DFT results

* cubic boron arsenide in F-43m: optB86b-vdW isotropic shear modulus 126 GPa, isotropic Young's modulus 288 GPa, isotropic Poisson's ratio 0.142, second-order elastic constant C11 269 GPa, second-order elastic constant C12 66.4 GPa, second-order elastic constant C13 66.4 GPa [measured: shear modulus = 128 GPa (zinc blende, single crystal, from measured elastic constants), Young's modulus = 388 GPa (cubic, single crystal), Poisson's ratio = 0.22 (cubic), C11 = 285 GPa (zinc blende, single crystal, surface acoustic waves and picosecond ultrasonics), C12 = 79.5 GPa (zinc blende, single crystal, from C11 and literature bulk modulus)]
* MgRhSb in Pnma: r2SCAN calculated band gap with SOC 0.00 eV
* yavapaiite-type BaSn(PO4)2, Cl_O defect, 4i site at (0.31, 0, 0.88): r²SCAN with HSE06 band edges ε(+/-) − E_v 4.27 eV, E_c − ε(+/-) 1.67 eV
* barium uranium hafnium oxide Ba3UHf2O9 in P-3m1: r²SCAN+U site-projected magnetic moment of U 1.64 μ_B